compound, space group, system, measured, functional, result
Mn2Ac2As2O3, I4/mmm, -, -, HSE06, computed gap of one spin 1.51 eV
alpha-O, C2/m, at 4.5 GPa, -, sX-LDA, largest spin moment on one atom 0.886 μB
Zn3Mn3As4O16, P2_1/c, -, -, HSE06, sizes of the largest moments within atomic spheres (Mn) 4.19 μB
Si3N4, C2/m, -, Si3N4 (P63/m): volume 10.42 Å³/atom (diffraction), PBEsol, volume 11.2 Å³/atom